DFT results

crystal & space group & case & functional & harmonic phonon heat capacity at 298 K calculated with a machine-learned potential [J/(mol K)] & measured \\
\hline
NaLaO2 & R-3m & - & a learned potential, harmonic, at constant volume, on a structure that the potential relaxed and DFT didn't & 88.0 & - \\
Te3O5F2 & P21 & - & a learned potential, harmonic, at constant volume, on a structure that the potential relaxed and DFT didn't & 198 & - \\
tetragonal BaRuSb$_{3}$ & I4mm & element: Sb & a learned potential, harmonic, at constant volume, on a structure that the potential relaxed and DFT didn't & 120.5 & - \\
orthorhombic Sc$_{2}$ClF$_{5}$ & Amm2 & - & a learned potential, harmonic, at constant volume, on a structure that the potential relaxed and DFT didn't & 168.0 & - \\
monoclinic Ca$_{2}$PbMoO$_{6}$ & Pc & - & a learned potential, harmonic, at constant volume, on a structure that the potential relaxed and DFT didn't & 199 & - \\
rhombohedral TlCaI$_{3}$ & R3c & - & a learned potential, harmonic, at constant volume, on a structure that the potential relaxed and DFT didn't & 122.5 & - \\
hexagonal YCu$_{2}$Zn$_{3}$ & P6/mmm & element: Y & a learned potential, harmonic, at constant volume, on a structure that the potential relaxed and DFT didn't & 143.4 & - \\
Rb4BaSrAg2 & P3m1 & - & a learned potential, harmonic, at constant volume, on a structure that the potential relaxed and DFT didn't & 197.6 & - \\
rhombohedral NaCa$_{2}$N & R$\bar{3}$m & - & a learned potential, harmonic, at constant volume, on a structure that the potential relaxed and DFT didn't & 90.0 & - \\
hexagonal Zr$_{5}$Sb$_{3}$Se & P6$_{3}$/mcm & - & a learned potential, harmonic, at constant volume, on a structure that the potential relaxed and DFT didn't & 214.2 & - \\
orthorhombic lithium metaborate (LiBO2) & Pna2$_{1}$ & - & a learned potential, harmonic, at constant volume, on a structure that the potential relaxed and DFT didn't & 51.6 & LiBO2 (P21/c): heat capacity = 59.8 J/(mol K) (298.15 K, evaluated compilation) \\
NaAlF4 & Pnma & - & a learned potential, harmonic, at constant volume, on a structure that the potential relaxed and DFT didn't & 117.6 & - \\
wurtz-stannite Li$_{2}$CdSiS$_{4}$ & - & - & a learned potential, harmonic, at constant volume, on a structure that the potential relaxed and DFT didn't & 167.2 & - \\
monoclinic SrCoTe$_{2}$O$_{6}$ & P2$_{1}$ & - & PET-OMat, harmonic, at constant volume, on a structure that the potential relaxed and DFT didn't & 206 & - \\
monoclinic WMoO$_{6}$ & Pc & - & a learned potential, harmonic, at constant volume, on a structure that the potential relaxed and DFT didn't & 143.2 & - \\
CsNaHfF6 & F-43m & - & a learned potential, harmonic, at constant volume, on a structure that the potential relaxed and DFT didn't & 197.1 & - \\
LiVH4 & P4/mmm & element: H & PET-OMat, harmonic, at constant volume, on a structure that the potential relaxed and DFT didn't & 61.8 & - \\
ZrSeO3F2 & Pnma & - & a learned potential, harmonic, at constant volume, on a structure that the potential relaxed and DFT didn't & 133.0 & - \\
orthorhombic Sm$_{3}$Hg$_{5}$ & Cmcm & - & PET-OMat, harmonic, at constant volume, on a structure that the potential relaxed and DFT didn't & 197.6 & - \\
monoclinic NaLuO$_{2}$ & C2/m & - & a learned potential, harmonic, at constant volume, on a structure that the potential relaxed and DFT didn't & 82.8 & - \\
cubic Li$_{3}$Al$_{3}$B$_{4}$O$_{12}$ & I$\bar{4}$3d & element: Li & a learned potential, harmonic, at constant volume, on a structure that the potential relaxed and DFT didn't & 326 & - \\
cubic PrYPd$_{2}$ & Fm$\bar{3}$m & - & a learned potential, harmonic, at constant volume, on a structure that the potential relaxed and DFT didn't & 98.0 & - \\
monoclinic BiBeCl$_{5}$ & C2/c & - & PET-MAD, harmonic, at constant volume, on a structure that the potential relaxed and DFT didn't & 156.1 & - \\
tetragonal SrTcRhSi$_{2}$ & P4/nmm & - & a learned potential, harmonic, at constant volume, on a structure that the potential relaxed and DFT didn't & 112.0 & - \\